Calculated properties

| compound | space group | system | experimental value | functional | remark | result |
|---|---|---|---|---|---|---|
| Cu$_{3}$In$_{2}$(PO$_{4}$)$_{4}$ | P2$_{1}$/c | - | density = 4.519 g/cm³ (monoclinic, calculated from X-ray cell) | r²SCAN+U | - | E$_{hull}$ 2 meV per atom; crystal density 4.49 g/cc |
| Pb$_{2}$ZrTiO$_{6}$(110) [I4mm] [perovskite (100)] on InGaP$_{2}$(100) [P$\bar{4}$m2] [zincblende (110)], coincidence cell 3 | - | - | - | r²SCAN+rVV10 | - | work of separation 0.899 J m-2; d$_{min}$ (film–substrate) 2.14 Å; potential step due to the interface dipole -1.53 eV |
| BaGaIrO$_{6}$ | P312 | - | - | DFT (r2SCAN) | - | magnetic moment per atom 0.00 μ_B/atom |
| B$_{3}$N$_{2}$P | P3m1 | - | - | GFN1-xTB (tight binding) | - | C33 697.3 GPa; C44 194.8 GPa; Poisson's ratio ν$_{H}$ in the Hill approximation 0.175; empirically estimated Vickers hardness 33.38 GPa; aggregate compressional wave velocity V$_{P}$ 13.20 km/s; S-wave velocity of the polycrystalline material 8.280 km/s |
| indium sulfide (In$_{2}$S$_{3}$) | Cmc2$_{1}$ | 300 K | - | r²SCAN+rVV10 | - | frequency at which the normalised accumulated lattice thermal conductivity reaches 50% 34 1/cm; frequency at which the normalised accumulated lattice thermal conductivity reaches 90% 89 1/cm |
| CaAuZnGa2 | Imm2 | - | - | DFT (r2SCAN) | - | unscreened Drude ħω_p 6.24 eV; lowest bare plasma energy over all polarisations 5.95 eV; first (lowest) plasmon energy 12.47 eV; −Re(ε)/Im(ε) at a wavelength of 633 nm 0.02; opaque-surface solar absorptance α$_{sol}$ 35 %; visible light transmission (VLT) through a 10 nm film 21 % |
| Nb$_{2}$N$_{3}$ | Pnma | - | bulk modulus = 300 GPa (compression in a diamond anvil cell) | DFT (r2SCAN) | - | modulus of elasticity in shear 150 GPa; Young modulus 390 GPa; Poisson's ratio 0.30; crystal density 7.57 g/cc; bulk modulus under hydrostatic loading 325 GPa; universal anisotropy index A^U 0.64 |
| Mn5Ir | P-62m | (10-10) surface, 7.6 Å film | - | DFT (r2SCAN) | - | work function φ 4.37 eV |
| UNiSb$_{2}$ | P4/nmm | - | - | DFT (r2SCAN) | - | wavelength of the dip in R(λ) 530 nm; minimum reflectance of the dip 44 % |
| W$_{2}$C(101) [Pbcn] on NaTmS$_{2}$(0001) [R$\bar{3}$m] | - | - | - | r²SCAN+rVV10 | - | d$_{min}$ (film–substrate) 2.39 Å; potential step due to the interface dipole 3.15 eV |
| Al$_{2}$H$_{6}$B$_{3}$C$_{3}$P$_{5}$O$_{20}$ | Cc | - | - | hybrid DFT (HSE06) | - | theoretical bandgap 6.56 eV |
| C15 TiCo2 | Fd-3m | dilute Al solute | - | DFT (r2SCAN) | it replaces Ti | E$_{sol}$ at the solubility limit 0.48 eV; solute relaxation volume -1.8 Å³ per solute atom |
| Heusler Ni2MnSn | Fm-3m | - | - | DFT (r2SCAN) | - | average vibrational frequency of the nickel atoms 147 1/cm; average vibrational frequency of the manganese atoms 186 1/cm; average vibrational frequency of the tin atoms 144 1/cm |
| antimony trifluoride (SbF$_{3}$) | Ama2 | - | - | r²SCAN+rVV10 | - | magnetic moment per atom 0.00 μ_B/atom |
| ZnBeSi$_{2}$N$_{4}$ | I$\bar{4}$ | - | - | DD-r²SCANH with spin-orbit coupling | - | excess of the smallest direct bandgap over the fundamental bandgap at the DD-r2SCANH level 0.17 eV |
| tin(IV) iodate (Sn(IO$_{3}$)$_{4}$) | P$\bar{1}$ | - | - | r²SCAN+rVV10 | - | C$_{24}$ -12.2 GPa; C$_{25}$ 1.7 GPa; C$_{26}$ -3.8 GPa; C$_{34}$ -13.8 GPa; C$_{35}$ -5.5 GPa; C$_{36}$ -1.7 GPa |
| DyZn3P3 | P63/mmc | - | - | r²SCAN shifted to the HSE06 gap | 4f levels left out | theoretical optical absorption onset relative to E$_{g}$ 1.32 eV; absorption threshold for vertical transitions at α = 10 μm⁻¹ 2.35 eV; direct optical absorption coefficient α at λ = 589 nm 1.6 per μm; limiting efficiency of a 0.5-micrometre-thick solar cell based on the direct absorption spectrum 5.2 % |
| FePtCu$_{2}$ | P4mm | (110) surface, 3.8 Å thick | - | hybrid DFT (HSE06) | - | theoretical bandgap 0.00 eV |
| MnRhZnGa | F$\bar{4}$3m | - | - | DFT (r2SCAN) | elastically unstable | C$_{11}$ 144 GPa; C$_{12}$ 153 GPa; C$_{44}$ 111 GPa |
| ScInSn2 | P4/mmm | - | - | DFT (r2SCAN) | - | Re ε$_{r}$ at 633 nm wavelength -14; Im(ε) at 633 nm 18 |
| MgRuPtAl | F-43m | - | - | DFT (r2SCAN) | - | Mg–Pt nearest-neighbor distance 2.64 Å; Mg–Ru nearest-neighbor distance 2.64 Å; Ru–Al nearest-neighbor distance 2.64 Å |
| CaMg$_{3}$Si$_{4}$O$_{12}$ | C2 | hole transport | - | r²SCAN with spin–orbit coupling | - | absolute Seebeck coefficient S(T = 900 K) at doping level N = 1e+18 cm⁻³ 844 μV K⁻¹; absolute Seebeck coefficient S(T = 900 K) at doping level N = 1e+19 cm⁻³ 646 μV K⁻¹; absolute Seebeck coefficient S(T = 900 K) at doping level N = 1e+20 cm⁻³ 447 μV K⁻¹; absolute Seebeck coefficient S(T = 900 K) at doping level N = 1e+21 cm⁻³ 249 μV K⁻¹ |
| DyOF | R-3m | at 300 K | - | DFT (r2SCAN) | - | phonon frequency at 50% of cumulative κ$_{lat}$ (grain size 100 nm) 95 1/cm; phonon frequency at 90% of cumulative κ$_{lat}$ (grain size 100 nm) 237 1/cm |
| orpiment (arsenic trisulfide) | P2$_{1}$/c | structure relaxed with r2SCAN+rVV10 | band gap = 2.6 eV (monoclinic) | evGW0 | - | theoretical bandgap 3.13 eV |